η-Mn3N2 | optB86b-vdW | density of states within about 0.4 eV of the Fermi level 0.648 states/eV per atom | largest spin moment on one atom 2.673 μB [experiment: ordered moment = 3.4 μB (for Mn, 11 K, neutron powder diffraction)]
AsLaSrTe in R3m, at T = 600 K | r²SCAN+rVV10 | frequency below which heat is carried in 100 nm grains (50%) 63 cm-1 | frequency below which heat is carried in 100 nm grains (90%) 103 cm-1
Ba4GeS8Si in Pmc21 | r2SCAN | refractive indices for light polarised (along a) 2.237 | refractive indices for light polarised (along b) 2.152 | refractive indices for light polarised (along c) 2.222
Cl4F2Rb2Sn in C2/m | WC (remark: doubtful: it includes the strain energy of another functional's geometry) | formation energy -1.9 eV per atom
AsCaIr in P213 | r²SCAN+rVV10 | volume 21 Å³ per atom
ordered Hg0.5Cd0.5Te in P3m1 | r²SCAN + spin-orbit coupling (remark: The undoped crystal's own electrons and holes change the coefficient by 10 μV/K or more up to 10¹⁹ per cm³ at 300 K, up to 10¹⁹ at 600 K and up to 10²⁰ at 900 K, and the second set's often at heavier doping and lower temperature too. Those values, of which some even have their sign reversed, hang on the gap, and on giving electrons and holes the same relaxation time. r2SCAN usually makes a gap too narrow. HSE06 gives these bands a gap of 0.34 eV) | undoped conductivity over relaxation time (300 K) 0.26 ×10¹⁸ per Ω m s | undoped conductivity over relaxation time (600 K) 0.88 ×10¹⁸ per Ω m s | undoped conductivity over relaxation time (900 K) 1.7 ×10¹⁸ per Ω m s
Cs3F7Ge in P4/mbm, conduction electrons | r²SCAN + spin-orbit coupling | highest power factor over relaxation time (300 K) 3.0 ×10¹⁰ W/(m K² s) | highest power factor over relaxation time (600 K) 8.2 ×10¹⁰ W/(m K² s) | highest power factor over relaxation time (900 K) 14 ×10¹⁰ W/(m K² s)
B2NiV2 in P4/mbm | r2SCAN | volume 9 Å³ per atom